Calculated properties

theta-Al2Cu was studied in HSEsol, where its isotropic shear modulus equals 37.9 GPa, its Young's modulus of a randomly oriented polycrystal equals 102 GPa, its Poisson's ratio of a randomly oriented polycrystal equals 0.345, its C11 equals 206 GPa, its C12 equals 62.1 GPa and its C13 equals 58.4 GPa. Experimentally, it has a shear modulus of 41.4 GPa (4.2 K, ultrasonic pulse-echo), a Young's modulus of 110 GPa and a Poisson's ratio of 0.34 (4.2 K, ultrasonic pulse-echo).
Within BEEF-vdW, δ′-Al3Li is found to have an isotropic shear modulus of 45.9 GPa, a Young's modulus of a randomly oriented polycrystal of 112 GPa, a Poisson's ratio of a randomly oriented polycrystal of 0.224, a C11 of 139 GPa, a C12 of 32.3 GPa and a C13 of 32.3 GPa.
Within RPBE, marcasite-type FeSe2 is found to have an isotropic shear modulus of 87.2 GPa, a Young's modulus of a randomly oriented polycrystal of 206 GPa, a Poisson's ratio of a randomly oriented polycrystal of 0.184, a C11 of 204 GPa, a C12 of 36.7 GPa and a C13 of 74.0 GPa.
δ-NbN was studied in vdW-DF3-opt2, where its isotropic shear modulus equals 134 GPa, its Young's modulus of a randomly oriented polycrystal equals 353 GPa, its Poisson's ratio of a randomly oriented polycrystal equals 0.318, its C11 equals 714 GPa, its C12 equals 128 GPa and its C13 equals 128 GPa. Experiment gives it a shear modulus of 165 GPa (Voigt average of elastic constants measured by neutron scattering), a Young's modulus of 400 GPa (sound velocity), a Poisson's ratio of 0.26 (sound velocity), a C11 of 608 GPa (295 K, neutron scattering) and a C12 of 134 GPa (295 K, neutron scattering).
Within PBE+D3, kagome-staircase V2Ni3O8 (remark: D3 may have made this false) is found to have an isotropic shear modulus of 64.1 GPa, a Young's modulus of a randomly oriented polycrystal of 167 GPa, a Poisson's ratio of a randomly oriented polycrystal of 0.304, a C11 of 223 GPa, a C12 of 99.9 GPa and a C13 of 98.2 GPa.
monoclinic Sn5Cu6 was studied in revPBE, where its isotropic shear modulus equals 32.8 GPa, its Young's modulus of a randomly oriented polycrystal equals 85.8 GPa, its Poisson's ratio of a randomly oriented polycrystal equals 0.307, its C11 equals 127 GPa, its C12 equals 51.4 GPa and its C13 equals 48.8 GPa. Experimentally, Sn5Cu6 (C2/c) has a shear modulus of 35.9 GPa (ultrasonic pulse-echo), a Young's modulus of 130 GPa (nanoindentation) and a Poisson's ratio of 0.31 (ultrasonic pulse-echo).
uvarovite (Cr2Ca3Si3O12) was studied in BEEF-vdW, where its isotropic shear modulus equals 85.1 GPa, its Young's modulus of a randomly oriented polycrystal equals 212 GPa, its Poisson's ratio of a randomly oriented polycrystal equals 0.245, its C11 equals 270 GPa, its C12 equals 73.1 GPa and its C13 equals 73.1 GPa. When it is measured, the shear modulus is 92 GPa (uvarovite garnet), the C11 is 304 GPa (uvarovite, garnet, single crystal, 298 K) and the C12 is 91 GPa (uvarovite, garnet, single crystal, 298 K).
Within BLYP, CrLiGe2O6 (P21/c) is found to have an isotropic shear modulus of 54.5 GPa, a Young's modulus of a randomly oriented polycrystal of 136 GPa, a Poisson's ratio of a randomly oriented polycrystal of 0.243, a C11 of 176 GPa, a C12 of 70.5 GPa and a C13 of 54.7 GPa.
rock salt SmTe (valence configuration includes 4f) was studied in PBE0, where its isotropic shear modulus equals 23.0 GPa, its Young's modulus of a randomly oriented polycrystal equals 56.4 GPa, its Poisson's ratio of a randomly oriented polycrystal equals 0.223, its C11 equals 85.4 GPa, its C12 equals 8.3 GPa and its C13 equals 8.3 GPa.